First-principles data

Compound, Symmetry, System, Functional, Mean atomic volume [Å3/atom], experiment
Hf2Sc3KCs2S10, "Cm, No. 8", -, r²SCAN+rVV10, 26.8, -
Pt2Sr, "Fd-3m, No. 227", -, GGA-PBE, 20.4, -
RhReAs2Te2, P21212, -, r²SCAN+rVV10, 20.1, -
ScInN2, P3m1, +2.4% biaxial strain in the (0001) plane, GGA-PBEsol, 14.8, -
TiNiSi, F-43m, -, PET-OMAD-S (machine-learned potential), 14.0, TiNiSi (Pnma): volume = 13.19 Å³/atom (diffraction)
BiCaO2Cl, "P4mm, No. 99", -, r²SCAN+rVV10, 20.9, -
B2O3, C2, -, GGA-PBE, 28.5, B2O3 (P3121): volume = 9.05 Å³/atom (diffraction)
CaLiN, "P-62m, No. 189", -, r²SCAN, 12.2, -
Ti3ThNa2O9, "Pnma, No. 62", -, r²SCAN, 11.5, -
Al2NiMo, "Fm-3m, No. 225", -, r²SCAN, 13.4, -
zinc-blende GaAs, F-43m, -2% biaxial strain in the (001) plane, GGA-PBE, 23.3, unstrained GaAs (F-43m): volume = 22.59 Å³/atom (diffraction)
Mo2YCsO8, "P-3m1, No. 164", -, HSE, 21.9, -
beta-barium tetraborate, -, -, r²SCAN+rVV10, 8.8, -
W2Nb2S5Te3, "Pm, No. 6", -, PBE+D3(BJ), 20.9, -
IrRu, "P-6m2, No. 187", -, GGA-PBEsol, 13.7, -
Au2GdSrGe2, "P-3m1, No. 164", -, r²SCAN, 23.6, -
zinc-blende InP, F-43m, -, GFN1-xTB (tight binding), 26.7, volume = 25.41 Å³/atom (diffraction)
InGeTe3, "R-3, No. 148", -, r²SCAN+rVV10, 31.8, -
cadmium(II) telluride, -, -, Stillinger-Weber (force field), 34.0, volume = 34.01 Å³/atom (diffraction)
MoAlScO6, "Pbcn, No. 60", -, r²SCAN+U, 10.4, -
VCoCs2F6, "Pmma, No. 51", -, r²SCAN, 18.1, -
BiPdZr, "F-43m, No. 216", -, r²SCAN+rVV10, 22.7, -
Zn2Sc2C5N10, "P-1, No. 2", -, r²SCAN+D4, 11.9, -
matlockite-type CaFCl, -, -, GGA-PBEsol, 16.6, volume = 17.23 Å³/atom (diffraction)